Simulation summary

formula	space group	method	volume [Å³ per atom]	lab value
HfTaSb	I4/mmm	r2SCAN meta-GGA	20.8	-
ZnSb2Br2	R-3m, rhombohedral	rev-vdW-DF2	30.3	-
Cs3AsO4	Imm2, orthorhombic	r2SCAN meta-GGA	23.9	Cs3AsO4 (Pnma): volume = 23.30 Å³/atom (diffraction)
P4S6Br6	R3	r²SCAN+D4	32.1	-